First-principles data

[r²SCAN] Ca3Pd4Ge4 in I-43m: Drude plasma energy ħΩ_p = 3.66 eV, root-mean-square Fermi velocity = 4.88 ×10⁵ m/s, interconnect figure of merit ρλ = 18.8 ×10⁻¹⁶ Ω m²
[r²SCAN] Li2Ca2Ta3O10 in I4/mmm: net magnetization = 0.0 μB per atom
[r²SCAN] SrGaSn in P63/mmc, (10-10) surface, ending in 0.5 Sr (out of 2 Sr) over Ga (out of GaSn), Sn (out of GaSn), 1.5 Sr (out of 2 Sr) and GaSn: displacement of surface strontium atoms away from the middle of the slab = -0.12 Å
[r²SCAN+rVV10] CaLaAuTe3 in Cmcm, No. 63: per-atom electron population of the occupied La(5d) states = 2.0, per-atom electron population of the occupied La(4f) states = 0.2, mean energy of the filled lanthanum 4f states measured from the valence band edge = -1.40 eV, per-atom electron population of the occupied Au(5d) states = 9.8, mean energy of the filled gold 5d states measured from the valence band edge = -4.14 eV, per-atom electron population of the occupied Te(5s) states = 1.8
[r²SCAN] Ti5C4N(10-11) surface in R-3m, No. 166, top layer a half layer of N, then Ti: displacement of surface nitrogen atoms away from the middle of the slab = -0.23 Å
[r²SCAN+D3(BJ)] LuTiAl6 in P-6m2, No. 187: volume = 17 A^3/atom
[r²SCAN+U] AlCrV2O6 in R3: formation energy relative to the convex hull = 27 meV per atom, D_calc = 4.78 g/cm³
[r²SCAN+U] Na3Mn2SbO6 in C2/m: B/G ratio = 1.72, longitudinal sound velocity = 6.19 km/s, shear wave velocity = 3.54 km/s, mean acoustic wave velocity = 3.93 km/s, θD = 516 K, amorphous limit of the lattice thermal conductivity = 1.4 W m⁻¹ K⁻¹
[r²SCAN+rVV10] EuPSe3 in P21/c, No. 14, temperature: 600 K: median phonon MFP for thermal transport = 14 nm, median group speed of heat-conducting phonon modes = 1.8 km/s, median τ of heat-carrying phonons = 7.1 ps
[LDA] Ir2TeSeF2 in P3m1, No. 156, superlattice period 2 + 2: calculated electronic band gap = 0.7 eV
[r²SCAN] LaPtCuSn2 in P21/m, No. 11, Mössbauer signal from 119Sn nuclei: ⟨δ⟩ relative to CaSnO3 or SnO2 = 1.66 mm/s
[r²SCAN] NaY13Mg4Zr2Os2Rh18 in P4/mmm, No. 123: D_calc = 8.25 g/cm³, formation energy with respect to competing phases = 107 meV per atom, cohesive energy Ec = 5.35 eV per atom, D(EF) = 0.33 per eV per atom
[r²SCAN] ZrAl2Ge2 in Cmcm, No. 63: Zr-4d N(EF) per eV per Zr atom = 0.74, Al-3p N(EF) per eV per Al atom = 0.29, Ge-4s N(EF) per eV per Ge atom = 0.025, Ge-4p N(EF) per eV per Ge atom = 0.25
[r²SCAN with HSE06 band edges] Ti2AlC on GaN(10-10) (remark: this method failed its lab check): n-type Schottky barrier height = 0.78 eV, p-type Schottky barrier height = 2.37 eV
[HSE06] Ba4AmIr3O12 in C2/m: calculated lowest direct bandgap = 0.35 eV
[PBEsol] AlB4N5 in I-4m2, No. 119: lowest optical-branch frequency at the BZ center (negative for an imaginary mode) = 243.5 cm-1, orientationally averaged electronic relative permittivity εr,∞ = 4.791, static refractive index n(0) averaged over directions = 2.189, birefringence (ne − no) = 0.006
[HSEsol+SOC] Ca2AgTeO6 in P1, No. 1, V_O^× defect (site 2 of 6), 30 atoms/cell: electronic DOS in a window of about ±0.4 eV centered on the Fermi energy = 0.102 states/eV per atom
[r²SCAN+rVV10] Na4Sr2GeP4 in Cc, No. 9: electron effective mass m* along a direction tilted 3° from the reciprocal axis a* = 0.24 mₑ, me*[010] = 0.25 mₑ, electron effective mass me* at 3° from c = 0.52 mₑ
[r²SCAN] Bi3Cu2Sb3O14 in R-3m, No. 166: D_calc = 7.99 g/cm³, cohesive energy Ec = 4.15 eV per atom, D(EF) = 0.09 per eV per atom
[r²SCAN] Ba2RhPdIn6 in Immm, (011) surface, ending in Pd over Ba and, on the other side, ending in Ba over In: averaged surface energy E_surf = 0.66 J m⁻², directionally averaged mean tensile surface stress f = 0.8 N/m
[r²SCAN+SOC] Mg(ClO3)2·2H2O in P21/c, No. 14, n-type carriers: maximum power factor divided by relaxation time at 300 K = 12 ×10¹⁰ W/(m K² s), maximum power factor divided by relaxation time at 600 K = 27 ×10¹⁰ W/(m K² s), maximum power factor divided by relaxation time at 900 K = 35 ×10¹⁰ W/(m K² s)
[r²SCAN] InS in Pnnm, at 600 K: median phonon MFP for thermal transport = 43 nm, median group speed of heat-conducting phonon modes = 1.9 km/s, median τ of heat-carrying phonons = 20 ps
[r²SCAN] La3Cu3Sn2Se2 in I213, No. 199, elements: metals: minimum swap energy ΔE_swap over pairs of unlike atoms = 3.22 eV
[r²SCAN] LaTaO4 in C2/c, No. 15: average LO phonon energy = 62 meV
[rigid-ion Morse (force field)] tetragonal perovskite SrSnO3, biaxially strained by +3% in the (001) plane: volume = 14 A^3/atom; vs observed: unstrained SrSnO3 (Pnma): volume 13.13 Å³/atom (diffraction)
[r²SCAN] BaMgAg in Pnma: volume = 31 A^3/atom
[optB88-vdW] Ba2SCl2 in P-3m1, No. 164: bulk modulus B0 = 35 GPa
[HSE06] Fr2Mg2Po3 in C2/m, No. 12: calculated electronic band gap = 1.4 eV
[r²SCAN] Ba3IrO6 in C2/m, No. 12: CBM effective mass = 1.70 mₑ
[r²SCAN] Sc2Pd in Pnma, No. 62: volume = 20 A^3/atom
[PBEsol] Ti2PdAg in Fm-3m: lowest optical-branch frequency at the BZ center (negative for an imaginary mode) = 65.24 cm-1
[Boltzmann equation in r²SCAN] ordered Ge0.0625Si0.9375C in I-43m, No. 217, temperature: 300: average phonon linewidth-to-frequency ratio at 300 K from the Boltzmann transport equation with r2SCAN = 0.14 %